Computed values

With r2SCAN+rVV10 with HSE06 band edges, we obtain for a film of Cu2CdGeTe4(110) on KBiS2(10-14) a valence band offset Ev(Cu2CdGeTe4) − Ev(KBiS2) of 1.23 eV.
With r2SCAN+rVV10, we obtain for AgCd2InS4 in Cm an energy separation between the two highest valence bands of 0.15 eV.
Calculations on Sr4BaO5 in I4/mmm with MACE-MPA-0 (machine-learned potential) yield a formation energy of -2.8 eV atom⁻¹.
With HSE06 with spin–orbit coupling, we obtain for electrons as charge carriers in Y2Te4O11 in C2/c an absolute Seebeck coefficient S(T = 600 K) at doping level N = 1e+18 cm⁻³ of -745 uV/K, an absolute Seebeck coefficient S(T = 600 K) at doping level N = 1e+19 cm⁻³ of -547 uV/K, an absolute Seebeck coefficient S(T = 600 K) at doping level N = 1e+20 cm⁻³ of -349 uV/K and an absolute Seebeck coefficient S(T = 600 K) at doping level N = 1e+21 cm⁻³ of -156 uV/K.
Calculations on CsKHgF6 in P3m1 with r2SCAN shifted to the HSE06 gap yield a refractive index extrapolated to infinite wavelength of 1.79, an ion-clamped dielectric constant of 3.22, an index of refraction n for 589 nm light of 1.93, a static electronic birefringence of 0.106, a Δn(589 nm) of 0.179 and an optical absorption edge at 1 μm⁻¹ (direct transitions only) of 2.57 eV.
Calculations on MgAgCl3 in P-31m with PET-MAD-S 1.6 (machine-learned potential) yield a bulk modulus B of 22 GPa.
Calculations on Fe3Rh in Pm-3n with r2SCAN yield a net spin moment of 2.4 μB per atom. In experiments on Fe0.75Rh0.25 (alloy), the saturation moment per atom is 2.39 μB (0 K).
Calculations on neutral interstitial boron in Ti3MoSi4 in Cmc21 (32-atom supercell, elemental reference states) with LDA (remark: doubtful: it includes the strain energy of another functional's geometry) yield a formation enthalpy of 0.8 eV.
With r2SCAN with spin–orbit coupling, we obtain for Co4Pt5 in I4/mmm a magnetic anisotropy constant K of 4.90 MJ/m³, a magnetic anisotropy energy (MAE) of 0.93 meV per magnetic atom, a μ₀H_a of 14 T, a magnetic hardness parameter √(K/(μ₀M_s²)) of 2.73, an upper limit of the energy product of 164 kJ/m³ and a spin magnetisation of 0.91 T.
Calculations on SrIn2O4 in Fd-3m with HSE06 yield a computed min. direct gap of 3.31 eV. In the lab, SrIn2O4 (orthorhombic, Pnma) shows a band gap of 3.67 eV (powder, diffuse reflectance).
With r2SCAN, we obtain for a (11-1) slab of monoclinic ScOF in P21/c a surface energy per unit area of 0.9 J/m².
Calculations on Pb2O3 in R-3 (calculated at 300 K) with r2SCAN+rVV10 yield a wavenumber below which vibrational modes carry 50% of the heat current of 33 cm⁻¹ and a wavenumber below which vibrational modes carry 90% of the heat current of 113 cm⁻¹.
With r2SCAN with spin–orbit coupling, we obtain for electrons as charge carriers in CsAg(NO3)2 in C2/m an absolute Seebeck coefficient S(T = 600 K) at doping level N = 1e+18 cm⁻³ of -770 uV/K, an absolute Seebeck coefficient S(T = 600 K) at doping level N = 1e+19 cm⁻³ of -571 uV/K, an absolute Seebeck coefficient S(T = 600 K) at doping level N = 1e+20 cm⁻³ of -373 uV/K and an absolute Seebeck coefficient S(T = 600 K) at doping level N = 1e+21 cm⁻³ of -176 uV/K.
Calculations on R-3m Sb(0001) on I-42m Cu2CdSnTe4(101) with r2SCAN+rVV10 with HSE06 band edges (remark: this method failed a lab check: a barrier's change between two metals on one substrate) yield an electron barrier height of 0.387 eV and a hole barrier height of 0.125 eV.
Calculations on MgZr2O5 in C2/m with r2SCAN yield an average volume per atom of 13 Å3/atom.
Calculations on Cs3La3PuTe8 in R-3m with r2SCAN+rVV10 yield a computed min. direct gap of 0.53 eV and a computed band gap including spin-orbit coupling of 0.46 eV.
With r2SCAN+D3(BJ), we obtain for a 2D form of PtS2 in R-3m (layer count 3) a cleavage energy of 0.4 J/m².
Calculations on Ag2PbMnF8 in P2/m with r2SCAN+U yield an occupation n_3d per Mn atom of 4.6, an occupied Mn 3d band centre relative to the VBM of -5.59 eV, an occupation n_2p per F atom of 5.6 and an occupied F 2p band centre relative to the VBM of -4.29 eV.
Calculations on Sc5GeS5 in C2/m with r2SCAN with the coupling to phonons yield a r2SCAN electronic specific heat coefficient γ, including any spin-orbit correction of 6.45 mJ/(mol K²).
With r2SCAN+U, we obtain for nickelaustinite CaNi(AsO4)(OH) an arsenic electric field gradient (Vzz) of 3.61 ×10²¹ V/m², a ηQ(As) of 0.88, a magnitude of the As quadrupole coupling constant of 27.1 MHz and a highest As NQR frequency of 15.2 MHz.
Calculations on the 193Ir Mössbauer spectrum of IrBiAs in P21/c with r2SCAN yield an iridium isomer shift referenced to metallic iridium of -0.49 mm/s.
Calculations on Ni2PdGe2 in Immm with r2SCAN yield an average volume per atom of 14 Å3/atom.
With HSE06, we obtain for Nb3Ru6AlNi2 in Immm a density of states N(E) averaged over approximately EF ± 0.4 eV of 0.715 states/eV per atom.
Calculations on HfSe2 in P-3m1 with r2SCAN+rVV10 yield an energy cost of exfoliation per unit area (ΔE_exf) of 18.5 meV/Å^2, an energy cost per atom of exfoliating a layer of 75 meV atom⁻¹ and an ionization potential (IP) of the isolated layer of 5.89 eV.